Calculated properties

ZnNa2Si2O6 [No. 15]
functional: hybrid DFT (HSE06)
calculated minimum direct energy gap: 5.53 eV
calculated band gap with SOC: 5.53 eV

C4H2CuN2O2 [No. 15]
functional: hybrid DFT (HSE06)
calculated minimum direct energy gap: 3.77 eV

Sr2YTaO6 [P21/c]
functional: HSEsol
calculated minimum direct energy gap: 5.54 eV
experimental value: band gap = 4.7 eV (powder, diffuse reflectance)

NpSr3O6 [No. 148]
functional: r2SCAN+U
calculated minimum direct energy gap: 3.10 eV
calculated band gap with SOC: 2.74 eV

InOOH-type scandium oxide hydroxide
functional: hybrid DFT (HSE06)
calculated minimum direct energy gap: 6.43 eV

GdPr5O8 [No. 156]
functional: hybrid DFT (HSE06)
remark: 4f levels left out
calculated minimum direct energy gap: 1.29 eV

PaCaTl2Te4 [No. 10]
functional: hybrid DFT (HSE06)
calculated minimum direct energy gap: 1.14 eV

BeCa2N2 [No. 139]
functional: hybrid DFT (HSE06)
calculated minimum direct energy gap: 2.08 eV